Computed values

With DFT-PBEsol, we obtain for Al1 Rh2 Si2 [P-3m1] a bulk modulus of 182 GPa.
With HSE06+BSE, we obtain for NiN4H6O4 [C2/m] (at 6 GPa) an energy of the lowest bright exciton of 1.795 eV.
Calculations on C22H30MgN4O12 [P-1] with DFT-HSE06 yield a calculated least direct gap of 4.59 eV and a calculated band gap with spin-orbit coupling of 4.57 eV.
With r²SCAN with HSE06 band edges, we obtain for a TaNi3 contact on diamond(111) (remark: this method failed its lab check) an electron barrier of 4.50 eV and a hole barrier of 0.80 eV.
With DFT-r2SCAN, we obtain for Al1 Cu1 Sr1 Zn2 [Imm2] an interband ε2 (0.5 eV) of 48, an interband ε2 (0.75 eV) of 25, an interband ε2 (1 eV) of 33, an interband ε2 (1.25 eV) of 28, an interband ε2 (1.5 eV) of 29 and an interband ε2 (2 eV) of 13.
In experiments on TiAu2 (I4/mmm), the volume is 16.74 Å³/atom (diffraction). Calculations on TiAu2 [I4/mmm] with DFT-r2SCAN yield a volume of 16.9 Å³/atom.
Calculations on Ti5NbMn6 [Immm] with r²SCAN + SOC yield an orbital moments (spins along a, Nb) of -0.014 μB and an orbital moments (spins along b, Nb) of -0.014 μB.
With r²SCAN+U+rVV10, we obtain for Cl6 Co2 Li1 [C2/c] a net moment of 0.00 μB/atom.
With r²SCAN+U, we obtain for Au2 Ni1 O6 Sc1 [C2/c] a magnetisation of 0.094 T and a spin polarisation at Fermi level of 100 %.
Calculations on ScNi3Al2 [P6/mmm] with DFT-r2SCAN yield an energy of formation of -0.56 eV/atom.
With DFT-r2SCAN, we obtain for Ge3 La2 Pt2 Si1 [Amm2] (+3% strain applied along the [001] axis) a lattice constant a of 4.331 Å, a lattice constant b of 4.380 Å, a lattice constant c of 17.68 Å, a density of 9.051 g/cm³, a mean distance to the nearest neighbour of 2.688 Å and a shortest distance from Pt to its first shell of neighbours of 2.396 Å.
With r²SCAN+rVV10, we obtain for Ag1 Cl6 Rb1 Sn1 [P-31c] an energy above hull of 50 meV/atom, a cohesive energy of 3.06 eV/atom, a density of 3.15 g/cm³ and a formation energy with spin-orbit coupling of -1.355 eV/atom.